Computed values

Within r2SCAN, SrZrTiO5 [Pmn21] is found to have a modulus of rigidity of 59 GPa and an elastic modulus (E) of 154 GPa. A (100)-oriented surface of ordered Ga₀.₄Al₀.₆Sb [C2, monoclinic] (d_slab = 9.7 Å) was studied in PBEsol, where its CBM depth below vacuum equals 4.11 eV. Within r2SCAN+U, Fe6 Na3 O10 [P1, triclinic] is found to have a ΔEf of -1.69 eV/atom. K1 Li1 S3 Ti1 [C2/c, monoclinic] was studied in r2SCAN, where its net magnetic moment μ equals 0.00 μB/atom. Within MACE-MPA-0 (machine-learned potential), Ge1 O8 Pb1 Si1 Zr1 [P2, monoclinic] is found to have a modulus of rigidity (Hill average) of 72.34 GPa and a VRH-averaged elastic modulus E of 190.8 GPa. Within HSE06, Cs2Li2TiO4 [P-1] is found to have a computed Eg (direct) of 5.63 eV, a density of 4.18 g/cc and an energy relative to the most stable decomposition products of -11 meV atom⁻¹. BaCaNb2O6 [Fm-3m] (on the lattice of BaSrNb2O6) was studied in MACE-MPA-0 (machine-learned potential), where its polycrystalline longitudinal elastic wave velocity vl equals 6.651 km s⁻¹, its transverse wave speed cT in a polycrystalline solid equals 3.436 km s⁻¹ and its Debye temperature from elastic wave velocities equals 475.9 K. Ca1 Ir2 Si2 [I4/mmm, tetragonal] was studied in r2SCAN, where its lowest intraband plasma frequency over all polarization directions equals 4.21 eV, its maximum directional plasma frequency ωp,max equals 5.19 eV, its rms electron velocity at the Fermi level equals 7.23 10⁵ m/s, its bulk resistivity times mean free path, ρ0λ equals 17.3 10⁻¹⁶ Ω m², its ρλ along the best axis equals 13.9 10⁻¹⁶ Ω m² and its ρ0λ along the worst transport axis equals 19.7 10⁻¹⁶ Ω m². Within PBEsol, rock-salt HfN (at p = 12 GPa) is found to have a unit-cell parameter a of 4.434 Å, a density of 14.67 g/cc, a mean nearest-neighbor separation of 2.217 Å, a minimum first-shell distance around N of 2.217 Å, a longest N–neighbour distance in the first coordination sphere of 2.217 Å and a volume change of -3.711 %. As measured, HfN (B1 (NaCl), Fm-3m) at ambient pressure has a = 4.524 Å. As measured, HfN (Fm-3m) at ambient pressure has a density of 14 g/cm³. Within HSE06, Ag1 F16 Li3 O8 Re4 [P1, triclinic] is found to have a computed Eg^SOC of 2.34 eV. Within HSE06, ordered Cs₀.₅Li₀.₅N₃ [P2₁/m, monoclinic] is found to have a computed band-gap energy of 5.33 eV. In1 N2 Ti1 [P4/mmm, tetragonal] ((1,1) superlattice) was studied in PET-MAD-S 1.6 (machine-learned potential), where its modulus of rigidity (Hill average) equals 120.1 GPa, its VRH-averaged elastic modulus E equals 304.3 GPa, its Poisson's ratio from the Hill-averaged bulk and shear moduli equals 0.267, its polycrystalline longitudinal elastic wave velocity vl equals 7.292 km s⁻¹, its transverse wave speed cT in a polycrystalline solid equals 4.114 km s⁻¹ and its Debye temperature from elastic wave velocities equals 609.8 K. Within r2SCAN, Al9 Hf1 Tb2 [P4/mmm, tetragonal] is found to have a ΔEf of -0.44 eV/atom. Within r2SCAN, Be1 Ni1 P2 Ti2 [Pmn2₁, orthorhombic] is found to have a density of 5.16 g/cc, an energy relative to the most stable decomposition products of 58 meV atom⁻¹, a cohesive energy per atom of 5.07 eV/atom and a N(EF) of 0.19 per eV per atom. Ge2 Ni1 Pt3 Si2 [Pm, monoclinic] (applied [010]–[100] shear of +3%) was studied in WC, where its density of states within about 0.2 eV of the Fermi energy equals 0.284 states/eV per atom. Within PBE0, In1 N1 (+2.4% biaxial strain in (0001), no Poisson relaxation) (remark: doubtful: the step to a band edge, which was taken from another method's bands, may not hold here) is found to have a computed lowest direct band-gap energy E_dir of 1.195 eV. As measured, unstrained In1 N1 (P63mc) has a band gap of 0.7 eV (photoluminescence).